DFT results

We ran PBEsol+DMFT on TiFe2Al (space group Fm-3m) and found that its electronic heat capacity coefficient γ is 19.664 mJ/(mol K²).
When orthorhombic FeB (space group Cmcm) is calculated with PBEsol+DMFT, the electronic heat capacity coefficient γ is 22.84 mJ/(mol K²). In the lab, FeB (Pnma) shows a Sommerfeld coefficient of 10.33 mJ/(mol K²).
We ran PBEsol+DMFT on tetragonal AuV8 (space group I4/mmm) and found that its electronic heat capacity coefficient γ is 27.657 mJ/(mol K²).
When rhombohedral NiTi3S6 (space group R-3) (+1.6% biaxial strain in the (0001) plane) is calculated with PBEsol+DMFT, the electronic heat capacity coefficient γ is 12.60 mJ/(mol K²). When unstrained Ni0.3333TiS2 (alloy) is measured, the Sommerfeld coefficient is 10 mJ/(mol K²).
We ran PBEsol+DMFT on monoclinic Ti2ZrC (space group C2/m) and found that its electronic heat capacity coefficient γ is 9.800 mJ/(mol K²).
When Ta5Co (space group P2/m) is calculated with PBEsol+DMFT, the electronic heat capacity coefficient γ is 19.998 mJ/(mol K²).
We ran PBEsol+DMFT on tetragonal RhRuZr4 (space group P4/mmm) and found that its electronic heat capacity coefficient γ is 13.080 mJ/(mol K²).
We ran PBEsol+DMFT on CrB-type CoY and found that its electronic heat capacity coefficient γ is 6.542 mJ/(mol K²).
We ran PBEsol+DMFT on orthorhombic CoRu2Sc3 (space group Cmmm) and found that its electronic heat capacity coefficient γ is 10.272 mJ/(mol K²).
When orthorhombic Cu2Sr2O5 (space group Pbam) (-2% uniaxial strain along [001]) is calculated with PBEsol+DMFT, the electronic heat capacity coefficient γ is 1.899 mJ/(mol K²).
We ran PBEsol+DMFT on Pt3Ni2In (space group P4/mmm) (on the lattice of Pt3Ni2Au) and found that its electronic heat capacity coefficient γ is 43.902 mJ/(mol K²).
We ran PBEsol+DMFT on orthorhombic NbHf (space group Cmmm) and found that its electronic heat capacity coefficient γ is 9.266 mJ/(mol K²).
We ran PBEsol+DMFT on Hf2NbGe (space group P4/mmm) and found that its electronic heat capacity coefficient γ is 8.520 mJ/(mol K²).
We ran PBEsol+DMFT on CoPdCuSn (space group P3m1) and found that its electronic heat capacity coefficient γ is 5.016 mJ/(mol K²).
We ran PBEsol+DMFT on rutile RuO2 and found that its electronic heat capacity coefficient γ is 13.749 mJ/(mol K²). Experiment gives RuO2 (P42/mnm) a Sommerfeld coefficient of 5.13 mJ/(mol K²) (from 1.1 to 10 K, from the heat capacity, on a single crystal).
When cubic Zn2NiCo (space group Fm-3m) is calculated with PBEsol+DMFT, the electronic heat capacity coefficient γ is 9.040 mJ/(mol K²).